Compound & Space group & Theory & Remark & Result & experiment \\
\hline
Rb3TlAc2O6 & C2/m & DFT (r2SCAN) & - & hull distance 48 meV atom⁻¹; E_coh per atom 4.53 eV atom⁻¹; D_calc 7.05 g/cm³; DFT+SOC formation energy -2.149 eV atom⁻¹ & - \\
NiV₂F₁₂ & P1̄ & r2SCAN+U+rVV10 & - & hull distance 0.0 meV atom⁻¹; D_calc 3.63 g/cm³ & - \\
Pb2MgO5 & Cmcm & DFT (r2SCAN) & - & hull distance 48 meV atom⁻¹; E_coh per atom 4.13 eV atom⁻¹; D_calc 7.40 g/cm³; DFT+SOC formation energy -1.372 eV atom⁻¹ & - \\
Ba₂CrUO₆ & Fm3̄m & r2SCAN+U & One compound that might be among its lowest competing phases, Ba17U11O42 (from the Materials Project, space group P-1, with 70 atoms in its primitive cell), went uncalculated, so the energy above the hull may be too low & hull distance 0.0 meV atom⁻¹ & - \\
Pb₂(PO₄)I & P2₁/c & DFT (r2SCAN) & - & hull distance 0.0 meV atom⁻¹; E_coh per atom 4.55 eV atom⁻¹; D_calc 6.52 g/cm³; DFT+SOC formation energy -1.754 eV atom⁻¹ & - \\
CsZnCrTe₃ & P2₁/m & r2SCAN+rVV10 & - & hull distance 29 meV atom⁻¹; E_coh per atom 3.01 eV atom⁻¹; D_calc 5.38 g/cm³; DFT+SOC formation energy -0.716 eV atom⁻¹ & - \\
Cs₃TlCl₆ & P2₁/c & r2SCAN+rVV10 & - & hull distance 41 meV atom⁻¹; E_coh per atom 3.08 eV atom⁻¹; D_calc 3.73 g/cm³; DFT+SOC formation energy -1.816 eV atom⁻¹ & - \\
chromium thiophosphate & C2/m & r2SCAN+rVV10 & - & hull distance 0.0 meV atom⁻¹; E_coh per atom 3.89 eV atom⁻¹; D_calc 2.89 g/cm³ & CrPS4 (C2): density 2.88 g/cm³ (directly measured density) \\